Computed values

## L12 PdCu3, -0.8% biaxial strain parallel to (001)
DFT-PBEsol results
volume: 12 Å³ per atom
experiment: unstrained PdCu3 (Pm-3m): volume 12.56 Å³/atom (diffraction)

## InBPSb [P3m1]
DFT (LDA) results
volume: 21 Å³ per atom

## CsCoS2 [Cmce]
DFT-r2SCAN results
volume: 29 Å³ per atom

## YRu2B2 [Fddd]
DFT-r2SCAN results
volume: 14 Å³ per atom

## Rb2LiVO4 [Cmc2_1]
DFT-r2SCAN results
volume: 17 Å³ per atom
experiment: volume 17.05 Å³/atom (diffraction)

## NaAg2TaS4 [Fmm2]
r2SCAN+rVV10 results
volume: 22 Å³ per atom

## RbPdH2 [P4/mmm]
DFT-r2SCAN results
volume: 15 Å³ per atom

## SrBe3P3 [Pm-3n]
DFT-r2SCAN results
volume: 16 Å³ per atom

## BaCd2P2 [P-3m1]
PET-OMat-S (machine-learned potential) results
volume: 26 Å³ per atom

## bcc In
DFT-PBE results
volume: 28 Å³ per atom
experiment: In (I4/mmm): volume 26.14 Å³/atom (diffraction)

## Zr4Ga3Ge [Pmm2]
DFT-r2SCAN results
volume: 19 Å³ per atom

## ZrTiAs [I4/mmm]
r2SCAN+rVV10 results
volume: 18 Å³ per atom

## K2CoFeO4 [Pc]
r2SCAN+U results
volume: 16 Å³ per atom

## Dy3Si2O6Cl5 [C2/m]
r2SCAN+rVV10 results
volume: 19 Å³ per atom

## Mg3Zn3S5Se [P3m1]
DFT-PBEsol results
volume: 17 Å³ per atom

## L11 NiCu [R-3m]
MACE-MPA-0 (machine-learned potential) results
volume: 11 Å³ per atom

## SrBiI [I4/mmm]
DFT-PBEsol results
volume: 34 Å³ per atom

## β-PbF2
PET-OMAD-S (machine-learned potential) results
volume: 17 Å³ per atom
experiment: volume 17.38 Å³/atom (diffraction)

## InAuPdCu [P3m1]
SevenNet-0 (machine-learned potential) results
volume: 20 Å³ per atom

## LiAlSBr2 [P3m1]
DFT-r2SCAN results
volume: 25 Å³ per atom

## W2IrCu [Pmm2]
PET-OMat-S (machine-learned potential) results
volume: 15 Å³ per atom

## rhombohedral perovskite BiAlO3
DFT-r2SCAN results
volume: 11 Å³ per atom

## YVO4 [I4_1/amd]
DFT (LDA) results
volume: 13 Å³ per atom
experiment: volume 13.28 Å³/atom (diffraction)

## cubic double perovskite Ba2MgWO6, at p = 2.5 GPa
BLYP results
volume: 14 Å³ per atom
experiment: Ba2MgWO6 (Fm-3m) at ambient pressure: volume 13.32 Å³/atom (diffraction)

## V2CN [P-6m2]
DFT-PBEsol results
volume: 10 Å³ per atom

## PdPt6Ga2 [P6_3/mcm]
DFT-PBEsol results
volume: 15 Å³ per atom

## D023 ZrAl3 [I4/mmm], at p = 10 GPa
DFT-PBEsol results
volume: 16 Å³ per atom
experiment: ZrAl3 (I4/mmm) at ambient pressure: volume 17.26 Å³/atom (diffraction)

## LuGaO3 [R3c]
DFT-r2SCAN results
volume: 11 Å³ per atom

## rock salt SrS [Fm-3m]
CHGNet 0.3.0 (machine-learned potential) results
volume: 28 Å³ per atom
experiment: volume 27.26 Å³/atom (diffraction)

## Sr3Mn4Rh2As6 [I4/mmm]
DFT-r2SCAN results
volume: 21 Å³ per atom

## Cs4CdNi3F12 [R-3m]
DFT-PBE results
volume: 18 Å³ per atom
experiment: volume 16.70 Å³/atom (diffraction)

## Cu [Fm-3m], -0.8% biaxial strain in the (001) plane
GFN1-xTB (tight binding) results
volume: 14 Å³ per atom
experiment: unstrained Cu (Fm-3m): volume 11.60 Å³/atom (diffraction)